Calculations on the S_i defect in Mg5CdS6 (space group C2/m) with r²SCAN with HSE06 band edges yield a unpaired electrons (charge +2) of 0.00, a unpaired electrons (charge +1) of 1 and a unpaired electrons (charge 0) of 0.00.
With r²SCAN+rVV10, we obtain for Rb3KS2 (space group P-4m2) (at 300 K) a median free path (heat carriers) of 31 nm, a median speed (heat carriers) of 1.7 km/s and a median lifetime (heat carriers) of 16 ps.
As measured, bulk CdSnO3 (Pnma) has an optical gap of 3.0 eV (at an unstated temperature). Calculations on the (11-20) surface of CdSnO3 (space group R3c) (11.1 Å film) with HISS+SOC yield a computed band gap of 3.12 eV.
Calculations on Ba3AlSb3 (space group Cmce) with r²SCAN+rVV10 yield a binding energy of a hydrogen-like donor of 29.4 meV, an orbital radius of a hydrogen-like donor of 14.0 Å and a static permittivity that screens a point charge of 17.6.